Simulation summary

LiAlAsCl7 (P63mc) was studied in r2SCAN+D4, where its calculated band gap equals 4.4 eV.
Within r²SCAN, trigonal CaSnTeO6 (P312, no. 149) is found to have a highest hole effective mass in any crystal direction of 8.84 mₑ, a VB1–VB2 splitting at the VBM of 0.38 eV, a minimum energy separation to the next conduction band for states near the CBM of 3.06 eV, a minimum VB1–VB2 splitting over states near the VBM of 0.12 eV, an absolute CBM offset between spin channels of 0.00 eV and a magnitude of the exchange splitting of the valence band edge of 0.00 eV.
Within r2SCAN+rVV10, CaSc2S4 (Cmcm) is found to have a pressure dependence of the mean index of refraction d⟨n⟩/dP of 10.19 10⁻³ per GPa, a stress-optical constant C_max of 7.21 per TPa, a highest AO figure of merit for longitudinal acoustic waves of 5.69 10⁻¹⁵ s³/kg and a max. Brillouin FOM (n⁷p²/ρv) of 597 10⁻⁹ m² s/kg.
Sr–O in 400 nm of Ga20In16N36, doped to 3e16 cm⁻³ was studied in VASP (PBE+U), where its energy level above the valence-band maximum (VBM) equals 0.3140 eV, its open-circuit voltage (VOC) equals 1.43 V and its log₁₀ of the current density under dark conditions equals -26.8 A/cm².
tetragonal CsCuC2 (P42/mmc, no. 131) was studied in HSE, where its calculated minimum direct band gap equals 2.82 eV.
Within GGA-PBE, C15 NbCo2 (Fd-3m) is found to have a magnetic moment per atom of 0.0 μB/atom.
monoclinic LaPO4 (P21/c, no. 14) was studied in HSE, where its calculated minimum direct band gap equals 7.61 eV. When it is measured, the band gap is 8.7 eV.
Within GGA-PBE, orthorhombic TbGaF6 (Imma, no. 74) is found to have a calculated density of 3.33 g cm⁻³ and a decomposition energy ΔEd (compound minus competing phases) of 20 meV atom⁻¹.
cubic NiZnSb (F-43m, no. 216) was studied in GGA-PBE, where its ΔHf equals -0.2 eV/atom.
Within GGA-PBE, AlB2-type LuB2 (P6/mmm) is found to have an average DOS within approximately ±0.4 eV of the Fermi level of 0.272 states/eV per atom.
rhombohedral K2Pd3Sb (R-3m, no. 166) was studied in r²SCAN, where its magnetic moment per atom equals 0.0 μB/atom.
Fe2PdPtNi4 (Pmm2) (1 + 1 superlattice) was studied in GGA-PBEsol, where its average DOS within approximately ±0.4 eV of the Fermi level equals 0.938 states/eV per atom, its spin polarization near the Fermi level equals -56.70 % and its maximum site-projected spin moment equals 2.990 μ_B.
Within self-consistent phonons (a learned potential corrected by r2SCAN, on DFT's structure as the potential relaxed it when warm), orthorhombic BaCu2Te2 (Pnma, no. 62) (temperature: 600) is found to have a static frequency of the softest supercell mode at 600 K from SCPH with an r2SCAN-corrected MLIP of 21 cm-1, a static frequency of the softest cell-doubling mode at 600 K (SCPH, r2SCAN-corrected potential) of 21 cm-1, a static frequency of the lowest Γ-point optical phonon at 600 K from SCPH with an r2SCAN-corrected potential of 31 cm-1, an anharmonicity measure σ at 600 K from SCPH with an r2SCAN-corrected potential of 0.49, a SCPH atomic volume at 600 K using an r2SCAN-corrected potential of 26.86 Å3/atom and a F_vib(600 K, SCPH, r2SCAN-corrected MLIP) of -235.9 meV atom⁻¹.
Within HSE, monoclinic Y6Bi2Se5S7 (Pm, no. 6) is found to have a calculated minimum direct band gap of 2.41 eV.
Within HSE, orthorhombic CsInI2 (Amm2, no. 38) is found to have a calculated band gap of 3.1 eV.
Within r²SCAN, orthorhombic ReRuRh (Cmcm, no. 63) is found to have a calculated density of 15.58 g cm⁻³, a crystal binding energy relative to isolated atoms of 6.57 eV/atom and a N(EF) of 0.75 per eV per atom.
orthorhombic LiInTe2 (I222, no. 23) was studied in r2SCAN+rVV10, where its volume equals 31 Å3/atom.
Within r²SCAN, orthorhombic LuWN3 (Pna21, no. 33) is found to have a volume of 12 Å3/atom.
NaH (Fm-3m) was studied in PBE0@PBE, where its calculated direct band gap equals 6.515 eV.
zinc-blende BP (F-43m, no. 216) was studied in r2SCAN, on the structure from r2SCAN, where its ε∞ (r2SCAN) equals 8.74. Experiment gives it an electronic permittivity of 7.8 (300 K).
rhombohedral RbNaH2 (R-3m, no. 166) was studied in HSE, where its calculated band gap equals 4.0 eV.
Within HSE, anti-K2NiF4-type Ba4Sb2O is found to have a volume of 36 Å3/atom. In the lab, it shows a volume of 33.55 Å³/atom (diffraction).
Within r2SCAN+rVV10, rhombohedral Be2ZrTe4 (R-3m, no. 166) is found to have an interlayer sliding barrier of 3.00 meV/Å^2.
Within PBEsol on HSE06 bands + SOC, rhombohedral KYS2 (R-3m, no. 166) ((0001) biaxial strain, ε = +0.75%) is found to have a mean mobility of electrons over crystal directions at 300 K of 33.77 cm²/Vs, a directionally averaged electron mobility in the plane of the applied strain at T = 300 K of 36.94 cm²/Vs and a μn (300 K, normal to strain plane) of 27.41 cm²/Vs.
Within rSCAN, wurtzite AlN (P63mc) (-1.5% uniaxial strain along [11-20]) is found to have a total energy per atom referenced to zero strain of 2.710 meV atom⁻¹ and an applied uniaxial stress (σ > 0 for tension) of -5.531 GPa.
Within r²SCAN, monoclinic Th2Mo2C3 (C2/m, no. 12) is found to have a magnetic moment per atom of 0.0 μB/atom.
Within r²SCAN, Rb2LiScCl6 (Fm-3m) is found to have an optical dielectric constant calculated with r2SCAN of 2.88.
RbSrCl3 (Pnma) was studied in r2SCAN+rVV10, where its static relative permittivity equals 6.
Within PET-OMAD-S (machine-learned potential), cubic LiCu3 (Pm-3m, no. 221) is found to have a volume of 11 Å3/atom.
wurtzite AlP was studied in HSE06@PBE, where its calculated band gap equals 2.7 eV. In experiments on AlP (F-43m), the band gap is 2.45 eV (300 K).
gamma-MnSe was studied in r2SCAN+rVV10, where its calculated density equals 4.51 g cm⁻³, its decomposition energy ΔEd (compound minus competing phases) equals 28 meV atom⁻¹ and its crystal binding energy relative to isolated atoms equals 3.98 eV/atom. In the lab, MnSe (Fm-3m) shows a density of 5.45 g/cm³ and a cohesive energy of 3.52 eV per atom (heats of formation).
Within r²SCAN, tetragonal LiMg2In (P4/mmm, no. 123) is found to have a volume of 21 Å3/atom.